[r2SCAN] TaVMn2Fe2Ge2 [P-4m2, #115]: states at the Fermi level = 0.56 per eV per atom
[r²SCAN+SOC] Pd6AlBi [Amm2]: density of states within about 0.4 eV of the Fermi level = 0.430 states/eV per atom
[r2SCAN] Sc2SnSe4 [C2/m, #12]: density = 4.686 g/cm³, mean distance to the nearest neighbour = 2.717 Å, lattice constant a = 15.37 Å, lattice constant b = 3.937 Å, lattice constant c = 6.744 Å, β of the conventional cell = 114.3 °
[PET-MAD-S 1.6 (machine-learned potential)] Cs2PdF3Cl [Amm2, #38]: formation energy = -2.21 eV per atom
[TASK] Li2CdPbO4 [I-42m, #121]: electron effective mass = 0.31 electron masses
[r2SCAN] wakefieldite (yttrium orthovanadate): lattice thermal conductivity along a at 300 K by the Boltzmann equation in r2SCAN = 8.07 W/(m K), lattice thermal conductivity along b at 300 K by the Boltzmann equation in r2SCAN = 8.07 W/(m K), lattice thermal conductivity along c at 300 K by the Boltzmann equation in r2SCAN = 11.46 W/(m K), free path beyond which half of the heat is carried at 300 K by the Boltzmann equation in r2SCAN = 24.9 nm, mean lattice thermal conductivity with one isotope of each element at 300 K by the Boltzmann equation in r2SCAN = 9.21 W/(m K), share of the heat-carrying phonons' scattering that is by four-phonon collisions at 300 K by the Boltzmann equation in r2SCAN = 8.2 %; vs measured: thermal conductivity = 8.9 W/(m K) (in the basal plane, 295 K, quasi-one-dimensional flash method), thermal conductivity = 12.1 W/(m K) (along c, 295 K, quasi-one-dimensional flash method)
[HISS] MoCu6Al [P4/mmm, #123], constrained to the MoNi6Al lattice: density of states within about 0.2 eV of the Fermi level = 0.376 states/eV per atom
[r²SCAN with HSE06 band edges] xenotime terbium phosphate, manganese substituting for terbium (Mn_Tb): zero phonon line (electron capture at charge 0) = 6.20 eV, relaxation energy (electron capture at charge 0) = 1.46 eV, mean phonon energy (electron capture at charge 0) = 70 meV, lower bound on the Huang Rhys factor (electron capture at charge 0) = 20.8, classical barrier to nonradiative capture (electron capture at charge 0) = 3.82 eV, emission peak if radiative (electron capture at charge 0) = 4.73 eV
[r2SCAN] Y2FeNi9 [Cmmm, #65]: bulk modulus = 160 GPa
[r²SCAN+rVV10] LiCa3Sn3 [C2/m, #12]: elongation of the equilibrium shape = 1.06, flatness of the equilibrium shape = 1.102, share of the equilibrium shape on its main form of face = 16 %, mean surface energy of the equilibrium shape = 0.80 J/m², formation energy of a 5 nm particle = -0.544 eV per atom, sphericity of the equilibrium shape = 0.94
[r²SCAN+U] AgFeO2 (silver ferrite) [C2/c, #15]: distance to the next valence band of its spin = 0.31 eV
[r2SCAN] Ti6FeZn5 [Immm, #71]: largest spin moment within a sphere = 1.94 μB
[r2SCAN] YPt3Al2 [P63/mmc, #194]: electrons per atom (filled shells, Y 4d) = 2.0, band centre from the Fermi level (filled shells, Y 4d) = -3.02 eV, electrons per atom (filled shells, Pt 5d) = 9.0, band centre from the Fermi level (filled shells, Pt 5d) = -3.93 eV, electrons per atom (filled shells, Al 3p) = 2.2, band centre from the Fermi level (filled shells, Al 3p) = -4.13 eV
[r2SCAN] Ni12GeB5 [Immm, #71]: electrons per atom (filled shells, Ni 3d) = 8.8, band centre from the Fermi level (filled shells, Ni 3d) = -2.35 eV, electrons per atom (filled shells, Ge 4s) = 1.4, band centre from the Fermi level (filled shells, Ge 4s) = -10.48 eV, electrons per atom (filled shells, Ge 4p) = 3.2, band centre from the Fermi level (filled shells, Ge 4p) = -5.13 eV
[r2SCAN] PdGe2 [Pnnm]: energy of the cheapest swap of two unlike atoms = 1.65 eV
[HSE06] MgSnVF6 [P-31c]: calculated band gap = 3.10 eV